{"formula": "Pt2Ca2Ge", "sg": "C2/c", "xc": "r2SCAN", "rate of change of the top mode's frequency with pressure [cm-1/GPa]": 3.3, "mode gamma of the highest-energy phonon": 1.20, "γ_min for phonon modes with ω ≥ 50 cm-1": 0.7, "B0 [GPa]": 83}
{"formula": "Au3Cu", "sg": "Pm-3m", "xc": "r2SCAN", "rate of change of the top mode's frequency with pressure [cm-1/GPa]": 3.0, "mode gamma of the highest-energy phonon": 2.90, "γ_min for phonon modes with ω ≥ 50 cm-1": 2.9, "B0 [GPa]": 155}
{"formula": "NiBa3O4", "sg": "R-3", "xc": "r2SCAN+U", "rate of change of the top mode's frequency with pressure [cm-1/GPa]": 4.8, "mode gamma of the highest-energy phonon": 0.63, "γ_min for phonon modes with ω ≥ 50 cm-1": -0.1, "B0 [GPa]": 76}
{"formula": "NbAs", "sg": "I41md", "xc": "r2SCAN", "rate of change of the top mode's frequency with pressure [cm-1/GPa]": 2.1, "mode gamma of the highest-energy phonon": 1.32, "γ_min for phonon modes with ω ≥ 50 cm-1": 1.2, "B0 [GPa]": 170, "experiment": "bulk modulus = 180 GPa (tetragonal, high-pressure XRD)"}
{"formula": "double perovskite TiZnLa2O6", "xc": "r2SCAN", "rate of change of the top mode's frequency with pressure [cm-1/GPa]": 6.4, "mode gamma of the highest-energy phonon": 1.49, "γ_min for phonon modes with ω ≥ 50 cm-1": -1.22, "B0 [GPa]": 164}
{"formula": "CuBaO2", "sg": "Cmcm", "xc": "r2SCAN", "rate of change of the top mode's frequency with pressure [cm-1/GPa]": 4.3, "mode gamma of the highest-energy phonon": 0.62, "γ_min for phonon modes with ω ≥ 50 cm-1": -2.0, "B0 [GPa]": 84, "experiment": "CuBaO2 (Im-3m): bulk modulus = 114 GPa"}
{"formula": "W2AgYO8", "sg": "C2/m", "xc": "r2SCAN", "rate of change of the top mode's frequency with pressure [cm-1/GPa]": 4.2, "mode gamma of the highest-energy phonon": 0.51, "γ_min for phonon modes with ω ≥ 50 cm-1": 0.06, "B0 [GPa]": 114}
{"formula": "CdHg3Se4", "sg": "Pmn21", "xc": "r2SCAN+rVV10", "rate of change of the top mode's frequency with pressure [cm-1/GPa]": 6.1, "mode gamma of the highest-energy phonon": 1.72, "γ_min for phonon modes with ω ≥ 50 cm-1": 0.9, "B0 [GPa]": 53}